Computed values

CAM-B3LYP run on C1 Hg1 N2 [P2₁/c], +1.5% (010) biaxial strain finished: calculated lowest direct band-gap energy E_dir = 6.622 eV
r2SCAN run on Cs6 O1 Se2 [P3̄m1], at 1.5 GPa finished: calculated lowest direct band-gap energy E_dir = 2.565 eV
HISS run on Cd1 Hg2 Mg1 S4 [Cm] finished: calculated lowest direct band-gap energy E_dir = 1.870 eV
TASK run on Hg1 Mg2 P2 [P3m1] finished: calculated lowest direct band-gap energy E_dir = 1.267 eV
HSE12s run on Cd3 Mg3 Se2 Te4 [Cm] finished: calculated lowest direct band-gap energy E_dir = 2.268 eV
optB88-vdW run on Ca1 Cs2 F2 H2 [I4/mmm], at 4 GPa finished: calculated lowest direct band-gap energy E_dir = 3.598 eV
GW (G₀W₀@r2SCAN) run on Au1 Cs1 Se2 [P4/mbm], at 1 GPa finished: calculated lowest direct band-gap energy E_dir = 2.563 eV
evGW0@PBEsol run on Na2H4InO4I [P4/nmm] finished: calculated lowest direct band-gap energy E_dir = 5.659 eV
HSE06@PBE run on Bi2 Ge1 Sb2 Te7 [P3̄m1], uniaxial strain ∥ [112̄0]: -0.75% finished: calculated lowest direct band-gap energy E_dir = 0.517 eV
r2SCAN0 run on Hg2 S4 Se1 Zn3 [R3m], in the Cd₂Zn₃S₄Se lattice finished: calculated lowest direct band-gap energy E_dir = 2.184 eV
PBEsol0 run on Ga2 Hg1 Se2 [R3̄m] finished: calculated lowest direct band-gap energy E_dir = 2.685 eV
vdW-DF-cx run on NaInO2 [P63/mmc] finished: calculated lowest direct band-gap energy E_dir = 1.884 eV [observed: NaInO2 (rhombohedral delafossite, R-3m): band gap 3.9 eV (powder, diffuse reflectance spectroscopy)]
HSE06 run on (001)-oriented Na2 O3 Ti1 surface [C2/c], 10.0-Å-thick slab finished: calculated lowest direct band-gap energy E_dir = 4.768 eV
r2SCAN run on chalcopyrite CuAlTe₂, under uniaxial strain of +1.6% in the [100] direction, other dimensions fixed finished: calculated lowest direct band-gap energy E_dir = 1.566 eV [observed: unstrained CuAlTe2 (I-42d): band gap 2.06 eV]
GW (G₀W₀@r2SCAN) run on wurtzite ZnTe [P63mc], +2.4% biaxial strain in the (0001) plane finished: calculated lowest direct band-gap energy E_dir = 2.254 eV [observed: ZnTe (P63mc): band gap 2.3 eV (nanostructure, micro-photoluminescence of single nanowires at room temperature)]
revPBE0 run on R-Nb₂O₅, +2% (010) biaxial strain finished: calculated lowest direct band-gap energy E_dir = 5.225 eV [observed: unstrained Nb2O5 (orthorhombic, Pbam): band gap 3.5 eV]
LDA run on B2 Fe1 [Pnma], at 15 GPa finished: calculated lowest direct band-gap energy E_dir = 0.614 eV
HISS run on Ge1 Pb4 S2 Se3 [R3̄m], -1% (112̄0) biaxial strain finished: calculated lowest direct band-gap energy E_dir = 0.774 eV
GW (G₀W₀@r2SCAN) run on I3 Tl1 Zn1 [C2/m] finished: calculated lowest direct band-gap energy E_dir = 4.507 eV, median photon energy hν for optical transitions = 7.120 eV
RS-DDH run on Cs1 Hg2 In1 Se4 [I222] finished: calculated lowest direct band-gap energy E_dir = 2.750 eV
B3LYP run on Ba1 N8 O1 Si6 [Imm2], -2.4% (001) biaxial strain finished: calculated lowest direct band-gap energy E_dir = 6.305 eV
PBEsol+U run on Cu3N [Pm-3m] finished: calculated lowest direct band-gap energy E_dir = 1.753 eV [observed: Cu3N (Pm-3m): smallest direct gap 1.9 eV (direct Tauc gap, N-rich film sputtered in N2+Ar at 5.0 Pa, surface oxidised, transmission)]
B1WC run on Bi1 Li3 [P6₃/mmc], in the Li₃Sb lattice finished: calculated lowest direct band-gap energy E_dir = 1.805 eV
r2SCAN50 run on I6 Sn1 Sr2 [C2/m], +1.5% (001) biaxial strain finished: calculated lowest direct band-gap energy E_dir = 5.293 eV
PBEsol+D3(BJ) run on C₆H₂B₂Cl₂O₄ [P1̄] finished: calculated lowest direct band-gap energy E_dir = 3.493 eV
GW (G₀W₀@r2SCAN) run on Al2 In2 P3 Sb1 [R3m] finished: calculated lowest direct band-gap energy E_dir = 1.340 eV
r2SCAN+rVV10 run on O2 Te1 [Fdd2] finished: calculated lowest direct band-gap energy E_dir = 4.340 eV [observed: O2 Te1 (alpha-O2 Te1 (paratellurite), P41212): smallest direct gap 3.79 eV (powder, diffuse reflectance spectroscopy)]
DSH+SOC run on Hf1 O4 Zr1 [Pc], +0.5% (001) biaxial strain finished: calculated lowest direct band-gap energy E_dir = 6.871 eV
MN15 run on Al1 K1 Se2 [I4̄2d] finished: calculated lowest direct band-gap energy E_dir = 4.936 eV
DD-r2SCANH run on O8 Ta1 Ti2 Y1 [I4̄m2], in the LaTi₂TaO₈ lattice finished: calculated lowest direct band-gap energy E_dir = 4.870 eV
LDA run on Mg2STe [P3m1], +2.25% biaxial strain in the (0001) plane finished: calculated lowest direct band-gap energy E_dir = 1.452 eV
N12-SX run on Ga1 N4 Sc3 [Cmmm], -0.5% (010) biaxial strain finished: calculated lowest direct band-gap energy E_dir = 1.568 eV